HSE06 run on orthorhombic Mo4WNb (space group Cmm2), (100) surface, 9.5 Å slab (remark: doubtful: it includes the strain energy of another functional's geometry) finished: surface energy per unit area = 3.68 J m-2
r2SCAN+rVV10 with HSE06 band edges run on I4/mmm Pt2Si(112) on P42/mnm SnO2(100) (remark: this method failed a lab check: a barrier's change between two metals on one substrate) finished: Schottky barrier height for electrons = 0.0365 eV, Schottky barrier height for holes = 2.82 eV
HSE06 run on L-SbOF (space group Pnma), F-on-O antisite (F_O) finished: (+1/0) level relative to the valence band maximum = 3.06 eV, (+1/0) level's depth below the conduction band minimum = 1.13 eV, (0/−1) level relative to the valence band maximum = 3.07 eV, (0/−1) level's depth below the conduction band minimum = 1.12 eV
r2SCAN run on Fe2CoPt5 (space group Pbam) finished: EFG asymmetry parameter η at the Fe site = 0.96, Co-site V_zz = -3.09 ×10²¹ V/m², EFG asymmetry parameter η at the Co site = 0.19, unsigned quadrupole coupling constant (QCC) of Co = 31.4 MHz, Co NQR frequency ν_NQR (highest line) = 6.70 MHz
r2SCAN with HSE06 band edges run on BaPt2P3 (space group P21/c), P vacancy, site 4e at 0.07 0.12 0.57 (remark: further charges may be stable) finished: (+3/+1) level relative to the valence band maximum = 0.21 eV, (+3/+1) level's depth below the conduction band minimum = 0.26 eV
r2SCAN run on LiNbO3-type ZnGeO3, Cu substituting for Zn (Cu_Zn), site fraction 1/8 finished: M_tot per cell = 1 μ_B, maximum atom-resolved spin moment = 0.680 μ_B
r2SCAN+rVV10 run on CuAlSe2(103)/CdP2(100) finished: work of separation per unit area = 0.66 J m-2, shortest distance across the interface = 2.20 Å, interface dipole potential step ΔV = 0.63 eV
r2SCAN run on hexagonal Al3FeTi3Ge2 (space group P-62m) finished: unsigned quadrupole coupling constant (QCC) of Ge = 12.3 MHz, Ge NQR frequency ν_NQR (highest line) = 2.06 MHz
r2SCAN run on cubic Al16Os7Sc6 (space group Fm-3m) finished: reflectance (λ = 450 nm) = 44 %, reflectance (λ = 550 nm) = 50 %, reflectance (λ = 633 nm) = 51 %, reflectance (λ = 650 nm) = 51 %
RPA+ on r2SCAN's orbitals run on bixbyite In2O3, interstitial Na (Na_i) diffusion, singly positive (remark: this method missed its lab check) finished: 3D migration barrier = 1.22 eV
PBEsol+SOC run on hexagonal SnIn2Ni3 (space group P6/mmm) finished: energy below which phonons contribute half of the electrical resistivity at 77 K = 15 meV
r2SCAN+U run on SrMn3(BO3)4 (space group C2) finished: D_calc = 4.04 g/cm^3
r2SCAN+U run on cubic TiFeLaSrO6 (space group F-43m) finished: La 5d electron count per atom (filled states) = 1.1, occupied La 5d band centre relative to the VBM = -2.97 eV, La 4f electron count per atom (filled states) = 0.2, occupied La 4f band centre relative to the VBM = -1.99 eV, Fe 3d electron count per atom (filled states) = 5.6, occupied Fe 3d band centre relative to the VBM = -5.50 eV
rVV10 run on orthorhombic PuBr3 (space group Cmcm), two-dimensional crystal, 1-layer-thick film (remark: doubtful) finished: WF = 5.73 eV
r2SCAN shifted to the HSE06 gap run on monoclinic ThKF5 (space group C2/c) finished: refractive index extrapolated to infinite wavelength = 1.48, ion-clamped dielectric constant = 2.20, index of refraction at 589 nm = 1.49, long-wavelength Δn = 0.024, birefringence (λ = 589 nm) = 0.024, Abbe number V_d = 98; vs experimental value: ThKF5 (phase not stated): refractive index = 1.475 (at 589 nm, middle principal value)
r2SCAN+rVV10 run on tetragonal Eu2Cs3Cl7 (space group I4/mmm) finished: mean Bader atomic volume of cesium = 41.2 Å3, mean Bader atomic volume of europium = 19.3 Å3, mean Bader atomic volume of chlorine = 36.6 Å3
r2SCAN run on orthorhombic Rh2MoW (space group Pmm2) finished: absorptive part ε_2 of the interband dielectric function averaged from 800 to 2500 nm = 33
HSE06+SOC run on trigonal Nb6Mg3O11 (space group P-3m1), electrons as charge carriers finished: S (600 K, doping 1e+18 cm⁻³) = -701 μV/K, S (600 K, doping 1e+19 cm⁻³) = -503 μV/K, S (600 K, doping 1e+20 cm⁻³) = -306 μV/K, S (600 K, doping 1e+21 cm⁻³) = -118 μV/K
r2SCAN+rVV10 run on Zr–Hf–Ta–O glass (14.2 at.% Zr, 12 at.% Hf, 6.1 at.% Ta and 67.7 at.% O) (remark: a learned potential made the glass) finished: mean Z*_Hf = 5.11 e, mean Z*_O = -2.54 e, mean Z*_Ta = 5.86 e, mean Z*_Zr = 5.24 e
r2SCAN+rVV10 run on C18H26CuN4O4S2 (space group P-1) finished: mean Bader atomic volume of nitrogen = 12.4 Å3, mean Bader atomic volume of hydrogen = 6.1 Å3, mean Bader atomic volume of copper = 10.3 Å3, mean Bader atomic volume of carbon = 10.0 Å3, mean Bader atomic volume of oxygen = 16.8 Å3, mean Bader atomic volume of sulfur = 5.3 Å3
perturbation theory (r2SCAN) run on MgBeGe2P4 (space group I-4) finished: high-frequency dielectric constant used as input to AMSET = 9.2
r2SCAN+U with independent particles and r2SCAN+U's gap, at long wavelengths run on FeTi2O5 (space group Cmcm) finished: zero-frequency birefringence at the independent-particle level = 0.154, long-wavelength refractive index (IPA) = 2.34
r2SCAN run on orthorhombic MoCu2O4 (space group Fddd) finished: D_calc = 4.31 g/cm^3
r2SCAN run on rhombohedral Pt2IrRh (space group R3m) (remark: metallic, and in good metals electrons carry most of the heat) finished: B/G ratio = 2.65, speed of sound (longitudinal) = 4.78 km/s, shear wave velocity = 2.40 km/s, average sound velocity = 2.69 km/s, Debye temperature = 327 K, amorphous limit of the lattice thermal conductivity = 0.89 W m⁻¹ K⁻¹
HSE06 run on orthorhombic Sr2Si (space group Pnma) finished: formation energy from the elements = -0.40 eV atom⁻¹; vs experimental value: formation enthalpy = -119.1 kJ/mol (powder, 298 K, Knudsen effusion mass spectrometry and weight loss)
r2SCAN shifted to the HSE06 gap run on trigonal CoLiK2H6 (space group P-3m1) finished: index of refraction at 589 nm for light polarized perpendicular to the c-axis = 1.68, refractive index at 589 nm for light polarized along c = 1.73
r2SCAN run on hexagonal RhZrGe (space group P-62m) finished: Ge 4p electron count per atom (filled states) = 3.0, germanium 4p band centre (filled states only, Fermi level at zero) = -3.62 eV
r2SCAN run on tetragonal Rh2ScGe (space group I4/mmm) finished: rigidity modulus = 76.8 GPa, elastic modulus (E) = 202 GPa, Poisson's ratio ν = 0.32, D_calc = 9.03 g/cm^3, B = 185 GPa, universal elastic anisotropy index = 0.69
r2SCAN+rVV10 run on trigonal CeKRbCl6 (space group P-31c) finished: occupied Ce 4f band centre relative to the VBM = -0.60 eV, Cl 3p electron count per atom (filled states) = 5.5, occupied Cl 3p band centre relative to the VBM = -0.86 eV
r2SCAN+U run on triclinic V6CuO15 (space group P1) finished: rigidity modulus = 44.9 GPa, elastic modulus (E) = 115 GPa, Poisson's ratio ν = 0.29, D_calc = 3.86 g/cm^3, B = 82.5 GPa
r2SCAN with HSE06 band edges run on CuAu-ordered Ga2AsP (space group P-4m2), Mn on Ga's site finished: (0/−1) level relative to the valence band maximum = 0.49 eV, (0/−1) level's depth below the conduction band minimum = 1.41 eV
r2SCAN+rVV10 run on C10H12MoO2S4 (space group P-1) finished: Mo-site V_zz = -15.7 ×10²¹ V/m², EFG asymmetry parameter η at the Mo site = 0.36, unsigned quadrupole coupling constant (QCC) of Mo = 8.34 MHz, Mo NQR frequency ν_NQR (highest line) = 2.44 MHz